{"formula": "Rb2NaMoF6", "sg": "P4/mmm", "xc": "r2SCAN+U", "volume [Å³ per atom]": 16.1, "lab value": "Rb2NaMoF6 (Fm-3m): volume 16.08 Å³/atom (diffraction)"}
{"formula": "Sc₂OCl", "sg": "P3m1, #156", "xc": "r2SCAN+rVV10", "volume [Å³ per atom]": 16.3}
{"formula": "magnesium tin oxide (MgSnO₂)", "sg": "P2₁/m, #11", "xc": "DFT-PBE", "volume [Å³ per atom]": 17.0}
{"formula": "LuHSe₂", "sg": "Cmc2₁, #36", "xc": "r2SCAN+D3", "volume [Å³ per atom]": 24.6}
{"formula": "KReCl6", "sg": "P42/m", "xc": "DFT (r2SCAN)", "volume [Å³ per atom]": 28.3}
{"formula": "Ca-Mg-Cd compound CaMg₂Cd", "sg": "Cmcm, #63", "xc": "DFT (r2SCAN)", "volume [Å³ per atom]": 26.3}
{"formula": "MgThN2", "sg": "R-3m", "xc": "HSE06+D3", "volume [Å³ per atom]": 14.1}
{"formula": "NaAsCO", "sg": "R3m, #160", "xc": "DFT-PBEsol", "volume [Å³ per atom]": 29.8}